Nb2W2S7Se (P3m1) | GFN1-xTB (tight binding) | density of states within about 0.4 eV of the Fermi level: 0.551 states/eV per atom
MnCo (Pmma) | r2SCAN | density of states within about 0.4 eV of the Fermi level: 0.766 states/eV per atom | spin polarisation near the Fermi level: -30.85 % | largest spin moment on one atom: 3.715 μB
Cd3Be3S5Te (P3m1) | BEEF-vdW | density of states within about 0.4 eV of the Fermi level: 0.083 states/eV per atom
body-centered cubic V, substitutional Zn, 1 in 32 | HSE06 | density of states within about 0.4 eV of the Fermi level: 1.077 states/eV per atom
TiRh2Ni (P4/mmm), Cu substituting for Ni, 1 in 8 | HSE06 | density of states within about 0.4 eV of the Fermi level: 0.611 states/eV per atom
orthorhombic Sn<sub>3</sub>Au<sub>3</sub>K (Pmmn) | LDA | density of states within about 0.4 eV of the Fermi level: 0.337 states/eV per atom
tetragonal YCaSeS (P4mm), 2 + 2 superlattice | PBEsol | density of states within about 0.4 eV of the Fermi level: 0.287 states/eV per atom
tetragonal Ga<sub>4</sub>Nb<sub>2</sub>Ti (I4/mmm), vanadium replacing Ti, 1 in 4 | HSE06 (remark: doubtful: the cell isn't fully relaxed) | density of states within about 0.4 eV of the Fermi level: 0.258 states/eV per atom | spin polarisation near the Fermi level: 4.85 % | net spin moment of the cell: 1.238 μB | largest spin moment on one atom: 2.545 μB
CaLa2CSn (Cmmm) | r2SCAN | density of states within about 0.4 eV of the Fermi level: 0.267 states/eV per atom
orthorhombic Sn<sub>2</sub>Mn<sub>3</sub> (Pnma), +5.4% shear strain between [100] and [010] | BLYP | density of states within about 0.4 eV of the Fermi level: 0.910 states/eV per atom | spin polarisation near the Fermi level: -7.59 % | largest spin moment on one atom: 2.541 μB; vs experiment: unstrained Sn2Mn3 (Pnma): ordered moment 2.3 μB (powder, for Mn, neutron diffraction at low temperature)
V<sub>2</sub>PtS<sub>6</sub>, W replacing vanadium in a sheet, 1 in 6 | r2SCAN | density of states within about 0.4 eV of the Fermi level: 0.255 states/eV per atom
monoclinic CoY<sub>3</sub>Te (P2<sub>1</sub>/m) | BEEF-vdW | density of states within about 0.4 eV of the Fermi level: 0.951 states/eV per atom
rhombohedral TaZrC<sub>2</sub> (R-3m), 1 + 1 superlattice | r2SCAN+rVV10 | density of states within about 0.4 eV of the Fermi level: 0.260 states/eV per atom
cubic AgSc<sub>3</sub>Mg<sub>4</sub> (Im-3m) | r2SCAN | density of states within about 0.4 eV of the Fermi level: 0.811 states/eV per atom
tetragonal In<sub>12</sub>La<sub>3</sub>Ca (P4/mmm) | SOGGA11 | density of states within about 0.4 eV of the Fermi level: 0.475 states/eV per atom
tetragonal CuAg<sub>2</sub>SbSe<sub>4</sub> (I-42m), Li replacing Ag, 1 in 8 | r2SCAN+D4+SOC | density of states within about 0.4 eV of the Fermi level: 0.253 states/eV per atom
orthorhombic Sn<sub>3</sub>GaNb<sub>2</sub> (Fdd2) | r2SCAN | density of states within about 0.4 eV of the Fermi level: 0.489 states/eV per atom
AgMg5 (I4/mcm) | r2SCAN | density of states within about 0.4 eV of the Fermi level: 0.357 states/eV per atom
rhombohedral Sn<sub>2</sub>ZnFeO<sub>6</sub> (R3), neutral Fe-site vacancy, 40-atom cell | HSE06 | density of states within about 0.4 eV of the Fermi level: 0.105 states/eV per atom | spin polarisation near the Fermi level: -99.20 % | net spin moment of the cell: 14 μB | largest spin moment on one atom: 3.981 μB
Sr2Cu2AlGaN2 (P4mm), 1 + 1 superlattice | HSE06 | density of states within about 0.4 eV of the Fermi level: 0.234 states/eV per atom
rhombohedral Al<sub>7</sub>CuPt<sub>4</sub> (R3m), neutral Cu on the Al site (site 1 of 7), 48-atom cell | r2SCAN | density of states within about 0.4 eV of the Fermi level: 0.371 states/eV per atom
rhombohedral In<sub>4</sub>PSb<sub>3</sub> (R3m), neutral native Sb interstitial, 32-atom cell | PBEsol (remark: doubtful: a label or description may not fit the structure that was computed) | density of states within about 0.4 eV of the Fermi level: 0.128 states/eV per atom
monoclinic TaSe<sub>2</sub> (Cm), I replacing Se (site 1 of 2), 1 in 24 | HSE06+D3(BJ) (remark: doubtful: the cell isn't fully relaxed) | density of states within about 0.4 eV of the Fermi level: 0.371 states/eV per atom
cubic AlTiSr<sub>2</sub>O<sub>6</sub> (Fm-3m), Ba replacing Sr, 1 in 8 | r2SCAN+SOC | density of states within about 0.4 eV of the Fermi level: 0.485 states/eV per atom